Calculated properties

In experiments on unstrained Mg (P63/mmc), the volume is 23.79 Å³/atom (diffraction). Calculations on hcp Mg (ε_biax = +0.5% in the (0001) plane) with EAM (force field) yield a volume of 23.3 Å³ per atom.

Calculations on Na₃Li₂Hg₃ [P6₃/mcm] with r²SCAN+rVV10 yield a volume of 22.9 Å³ per atom.

With DFT (PBE), we obtain for Zn₂STe [R3m] (ε_biax = +0.75% in the (0001) plane) a volume of 24.7 Å³ per atom.

Calculations on HfWVC₂ [R3m] with r2SCAN meta-GGA yield a volume of 12.0 Å³ per atom.

In the lab, Sn (Fd-3m) shows a volume of 34.19 Å³/atom (diffraction). Calculations on alpha-Sn with GFN1-xTB (tight binding) yield a volume of 34.4 Å³ per atom.

As measured, unstrained SnO2 (P42/mnm) has a volume of 11.92 Å³/atom (diffraction). With rigid-ion Morse (force field), we obtain for rutile SnO2 [P42/mnm] (-2.4% biaxial strain in the (001) plane) a volume of 11.6 Å³ per atom.

Calculations on CaHf₂N₂Se₂ [R3̄m] with DFT (PBE) yield a volume of 17.7 Å³ per atom.

Calculations on Sn3S2Se4 [C2/m] with PET-OMat-S+D3(BJ) (machine-learned potential) yield a volume of 24.8 Å³ per atom.

With r²SCAN+rVV10, we obtain for Zn₄SbPI₂ [I4̄] a volume of 27.8 Å³ per atom.

Experiment gives Na3MoCl6 (P-31c) a volume of 25.05 Å³/atom (293 K, diffraction). Calculations on Na₃MoCl₆ [P3̄1c] with DFT (PBE) yield a volume of 26.1 Å³ per atom.

In the lab, SiO2 (P3121) shows a volume of 12.58 Å³/atom (diffraction). With PET-MAD-S 1.6 (machine-learned potential), we obtain for α-quartz SiO₂ a volume of 12.6 Å³ per atom.

With vdW-DF-cx, we obtain for WSeS [R3m] a volume of 18.8 Å³ per atom.

Calculations on TaSiC₂ [P4̄m2] with DFT (PBEsol) yield a volume of 12.1 Å³ per atom.

With r2SCAN meta-GGA, we obtain for RbCaIrH₆ [R3m] a volume of 14.8 Å³ per atom.

With DFT (PBEsol), we obtain for BGaP₂ [R3m] a volume of 15.6 Å³ per atom.

When TaN (P-62m) at ambient pressure is measured, the volume is 11.34 Å³/atom (diffraction). Calculations on TaN [P6̄2m] (at 6 GPa) with r2SCAN meta-GGA yield a volume of 11.2 Å³ per atom.

With r²SCAN+rVV10, we obtain for Ge₃SiI₆ [P3m1] a volume of 34.1 Å³ per atom.

Calculations on Sc2Si2B [Cmcm] with r2SCAN meta-GGA yield a volume of 15.1 Å³ per atom.

Calculations on Zr₂Nb₅Zn [P4mm] with r2SCAN meta-GGA yield a volume of 18.7 Å³ per atom.

Experiment gives Pd (Fm-3m) at ambient pressure a volume of 14.75 Å³/atom (diffraction). Calculations on Pd (at 4 GPa) with MEAM (force field) yield a volume of 14.4 Å³ per atom.

With r2SCAN meta-GGA, we obtain for YAg2Tl [Fm-3m] a volume of 21.5 Å³ per atom.

Calculations on AgGaGeTe₄ [I4̄] with r²SCAN+rVV10 yield a volume of 31.4 Å³ per atom.

Calculations on NbSiC₂ [P6₃mc] with DFT (PBEsol) yield a volume of 12.1 Å³ per atom.

In the lab, unstrained SrSe (Fm-3m) shows a volume of 30.23 Å³/atom (diffraction). With DFT (PBEsol), we obtain for NaCl-type SrSe (ε_biax = +1.5% in the (001) plane) a volume of 30.6 Å³ per atom.